Crystal; Symmetry; System; Functional; Remark; Result; expt.
Au3Ga3SSe5; Cm; -; BEEF-vdW; -; average DOS within approximately ±0.4 eV of the Fermi level 0.297 states/eV per atom; -
ZrC₂N₄; C2/c, No. 15; -; r2SCAN+rVV10; -; "crystal density 4.32 g/cm3; E_compound − E_competing phases 52 meV per atom; cohesive energy 6.42 eV atom⁻¹"; -
Pt₅Cu; C2/m, No. 12; -; r2SCAN; -; "unscreened Drude plasma frequency ħω_p 6.22 eV; minimum unscreened ħω_p over polarizations 4.69 eV; −ε1/ε2 at 633 nm 1.1; solar absorptance αs (opaque) 21 %; visible transmittance T_vis at a film thickness of 10 nm 19 %; width of the photon-energy range with hyperbolic dispersion 0.00 eV"; -
La₂IrTe; R3m, No. 160; -; r2SCAN+rVV10; -; resistivity–mean free path product along the worst axis 23.9 ×10⁻¹⁶ Ω m²; -
Sr₂As₆O₁₁; P1, No. 1; -; r2SCAN; -; "max. EO coefficient rij 4.25 pm/V; (n³r)_max 28.0 pm/V; max. EO figure of merit n³r/εr (εr parallel to the field) 2.87 pm/V"; -
Zr4Rh3Pd; Pm; -; r2SCAN; -; resistivity–mean free path product along the worst axis 17.4 ×10⁻¹⁶ Ω m²; -
chalcopyrite BeSiAs₂; I4̄2d, No. 122; Si antisite on the As site, at the chemical potential limit most favorable to the defect; r2SCAN with HSE06 band edges; -; E_form (EF at midgap) 0.89 eV; -
Ni₂PdF₆; P3̄1m, No. 162; -; r2SCAN+U; -; "mean Ni Bader volume 8.7 Å^3; mean Pd Bader volume 14.9 Å^3; mean F Bader volume 12.6 Å^3"; -
BaRuIrO6; P312; -; r2SCAN; -; "average self-force constant of Ba 70 N/m; average self-force constant of Ru 557 N/m; average self-force constant of Ir 671 N/m; average self-force constant of O 205 N/m"; -
Co₂NiMoO₆; R3, No. 146; -; EV93; doubtful: so small a gap may close between the k-points; computed band gap Eg 0.04 eV; -
amorphous Zn70Ga16Sn14 oxide; -; -; r2SCAN; a learned potential made the glass; static k value 13.467; -
YbMg₅Pd; Cmcm, No. 63; -; r2SCAN; -; "crystal density 4.27 g/cm3; cohesive energy 2.40 eV atom⁻¹; DOS at EF 0.583 per eV per atom"; -
RbCu3S2; C2/m; -; HSE06+SOC; -; "Seebeck coefficient S of the undoped material in its most conductive direction at 900 K 195 μV/K; intrinsic thermopower along the second most conductive direction at 900 K -907 μV/K; intrinsic S at T = 900 K along the principal axis with the smallest σ -796 μV/K"; -
BaRhS₂; Cmcm, No. 63; -; r2SCAN+rVV10; -; "N_5d(EF) of Ba in states/(eV·Ba atom) 0.079; N_4d(EF) of Rh in states/(eV·Rh atom) 1.00; N_3p(EF) of S in states/(eV·S atom) 0.35"; -
BaFe₄InO₇; P2₁, No. 4; (001) facet, outermost layer O, subsurface Fe, O and Fe; r2SCAN+U; -; surface energy per unit area 0.92 J m-2; -
HfZr5; P6/mmm; -; r2SCAN; -; phonon energy ħω below which 50% of the resistivity ρ(77 K) arises 14 meV; -
Pb₂Cu₇(AsO₄)₆; P1̄, No. 2; -; r2SCAN; -; "formation energy relative to the convex hull 0.0 meV per atom; cohesive energy 4.20 eV atom⁻¹; crystal density 5.77 g/cm3; ΔHf (incl. SOC) -1.152 eV atom⁻¹"; -
α-Dy₂S₃; -; -; BLYP; -; cell volume per atom 23.1 A^3/atom; volume = 21.40 Å³/atom (diffraction)
ZnBeSe₂; Cm, No. 8; -; r2SCAN; -; electron effective mass m* 0.22 m_0; -
Be₂PN₃; Cmc2₁, No. 36; substitutional Cu impurity at the Be site, at the chemical potential limit most favorable to the defect; r2SCAN with HSE06 band edges; -; "formation energy (charge +2, Fermi level at VBM) 1.72 eV; formation energy (charge +1, Fermi level at VBM) 1.84 eV; formation energy (charge 0, Fermi level at VBM) 3.06 eV; formation energy (charge -1, Fermi level at VBM) 5.93 eV; formation energy (charge -2, Fermi level at VBM) 12.80 eV; formation energy (charge -3, Fermi level at VBM) 18.82 eV"; -
amorphous Si21Ag15Te56Se8; -; -; r2SCAN+rVV10; a learned potential made the glass; "constant-volume specific heat (harmonic approximation, 500 K) 0.244 J/g·K; constant-volume specific heat (harmonic approximation, 600 K) 0.246 J/g·K"; -
CaLa₂Ni; Cmcm, No. 63; -; r2SCAN; -; "Im ε_inter at ħω = 0.5 eV 55; Im ε_inter at ħω = 0.75 eV 38; Im ε_inter at ħω = 1 eV 30; Im ε_inter at ħω = 1.25 eV 26; Im ε_inter at ħω = 1.5 eV 26; Im ε_inter at ħω = 2 eV 19"; -
Pb₅Mg₂Se₂Te₅; R3m, No. 160; -; MACE-MPA-0 (machine-learned potential); -; "elastic stiffness coefficient c44 29.40 GPa; polycrystalline Poisson's ratio ν (Hill average) 0.288; aggregate compressional wave velocity VP 3.128 km/s; speed of sound (shear waves, polycrystal) 1.708 km/s; θD from elastic constants 179.9 K"; -
LaV2Al20; Fd-3m; -; r2SCANh; -; total magnetic moment per atom 0.02 μ_B/atom; -